DFT results

1. tetragonal SrIn2Ga2 (No. 139): r²SCAN ΔE_hull 3 meV per atom, cohesive energy 2.89 eV/atom, D(E_F) 0.20 per eV per atom, unenhanced Sommerfeld coefficient γ 2.35 mJ/(mol K²), density 6.15 g/cm^3
2. SrNiZnGe2 (I4mm): PBEsol+DMFT electronic specific-heat coefficient γ 6.220 mJ/(mol K²)
3. cubic Mo3In (No. 223): r²SCAN wavenumber of the lowest-lying optical phonon at the Brillouin zone centre (negative if imaginary) 96.62 cm^-1, average linear thermal expansion coefficient at room temperature 6.815 ppm/°C, mode-averaged Grüneisen parameter at room temperature 1.921, heat capacity C_p at room temperature 95.84 J/(mol K), third-law entropy at 298.15 K 122.72 J/(mol K)
4. trigonal LaScIr2Ga2 (No. 164): r²SCAN ΔE_hull 48 meV per atom, cohesive energy 5.53 eV/atom, D(E_F) 0.74 per eV per atom, unenhanced Sommerfeld coefficient γ 10.38 mJ/(mol K²), density 10.01 g/cm^3, heat of formation with spin-orbit effects included -0.873 eV/atom
5. monoclinic NiSn (No. 11), keeping the CuSn lattice: PBEsol+DMFT electronic specific-heat coefficient γ 3.884 mJ/(mol K²)
6. AlSiO3(OH) (P21/c): r²SCAN C_v(50 K) 2.8 J/(mol K), C_v(100 K) 16.8 J/(mol K), C_v(200 K) 59.5 J/(mol K), C_v(298 K) 93.1 J/(mol K), C_v(600 K) 139.3 J/(mol K), C_v(1000 K) 157.5 J/(mol K)
7. tetragonal MgTa2O6 (No. 136): r²SCAN volume V at room temperature 11.51 Å3/atom, density at room temperature 7.73 g/cm^3, B_static 194 GPa, bulk modulus at 0 K 190 GPa, bulk modulus at room temperature 187 GPa, constant-pressure heat capacity at room temperature 169.2 J/(mol K) [measured: volume = 11.38 Å³/atom (diffraction), bulk modulus = 205.8 GPa (powder, high-pressure synchrotron X-ray diffraction)]
8. orthorhombic GeV3C3Sn (No. 38): PBEsol+DMFT electronic specific-heat coefficient γ 15.144 mJ/(mol K²)
9. tetragonal SrPtSi3 (No. 107): r²SCAN ΔE_hull 0.0 meV per atom, cohesive energy 4.99 eV/atom, D(E_F) 0.29 per eV per atom, unenhanced Sommerfeld coefficient γ 3.50 mJ/(mol K²), density 6.59 g/cm^3, heat of formation with spin-orbit effects included -0.686 eV/atom
10. rhombohedral Mn4GaGe3 (No. 146), (10-10) biaxial strain, ε = +2.4%: PBEsol+DMFT electronic specific-heat coefficient γ 105.20 mJ/(mol K²)
11. orthorhombic MgHg2Se3 (No. 44): PBEsol, harmonic, at constant volume PBEsol harmonic phonon heat capacity C_V at 298 K 143.4 J/(mol K)
12. La6GeSi2Br3 (C2/m): r2SCAN+rVV10 ΔE_hull 0.0 meV per atom, cohesive energy 5.00 eV/atom, D(E_F) 0.45 per eV per atom, unenhanced Sommerfeld coefficient γ 12.8 mJ/(mol K²), density 5.50 g/cm^3
13. LaMgNi2Ga2 (P-3m1): PBEsol+DMFT electronic specific-heat coefficient γ 9.870 mJ/(mol K²)
14. monoclinic NiRhB (No. 12): r²SCAN ΔE_hull 42 meV per atom, cohesive energy 5.70 eV/atom, D(E_F) 0.58 per eV per atom, unenhanced Sommerfeld coefficient γ 4.08 mJ/(mol K²), density 9.59 g/cm^3
15. cubic Ba2BiPtO6 (No. 225): r²SCAN ΔE_hull 64 meV per atom, cohesive energy 4.71 eV/atom, D(E_F) 0.55 per eV per atom, unenhanced Sommerfeld coefficient γ 12.9 mJ/(mol K²), density 8.57 g/cm^3, heat of formation with spin-orbit effects included -1.770 eV/atom
16. tetragonal La2Pt4CuSb3 (No. 115): r²SCAN ΔE_hull 21 meV per atom, cohesive energy 5.15 eV/atom, D(E_F) 0.39 per eV per atom, unenhanced Sommerfeld coefficient γ 9.1 mJ/(mol K²), density 11.36 g/cm^3, heat of formation with spin-orbit effects included -0.906 eV/atom